Calculated properties

wolframite-type ScTaO4 (P2/c) by PET-OMAD-S (machine-learned potential) (remark: without LO-TO splitting) → highest optical phonon frequency at Γ 808 cm^-1
MgZn3O4 (P3m1), +1% biaxial strain in the (0001) plane, other dimensions held by DFT (PBE) (remark: without LO-TO splitting) → highest optical phonon frequency at Γ 557 cm^-1
KLiSe (P63/mmc) by r2SCAN+rVV10 (remark: without LO-TO splitting) → highest optical phonon frequency at Γ 363 cm^-1
RbScF4 (P4/mmm, No. 123) by r2SCAN meta-GGA (remark: without LO-TO splitting) → highest optical phonon frequency at Γ 508 cm^-1
WMo2Te2O15 (P1, No. 1) by r2SCAN meta-GGA (remark: without LO-TO splitting) → highest optical phonon frequency at Γ 1021 cm^-1
CdSc2Se4 (I-4, No. 82) by PET-OMAD-S (machine-learned potential) (remark: without LO-TO splitting) → highest optical phonon frequency at Γ 286 cm^-1
CsCl-type LiAg (Pm-3m, No. 221) by DFT (PBEsol) (remark: without LO-TO splitting) → highest optical phonon frequency at Γ 339 cm^-1
alpha-quartz silica, at 8 GPa by DFT (PBEsol) (remark: without LO-TO splitting) → highest optical phonon frequency at Γ 1122 cm^-1; vs experimental value: SiO2 (P3221) at ambient pressure: highest zone-centre phonon 1157 cm⁻¹ (1.5 K, infrared reflectivity fit)